[LDA] beryllium hydride (BeH2) (space group P4_2/mnm, no. 136): volume per atom = 5.4 Å³/atom [experiment: BeH2 (Ibam): volume 8.09 Å³/atom (diffraction)]
[r2SCAN] lithium molybdenum technetium oxide (Li11MoTc9O40) (space group Amm2, no. 38): calculated density = 3.55 g cm⁻³, energy relative to competing phases = 18 meV/atom, cohesion energy = 5.00 eV atom⁻¹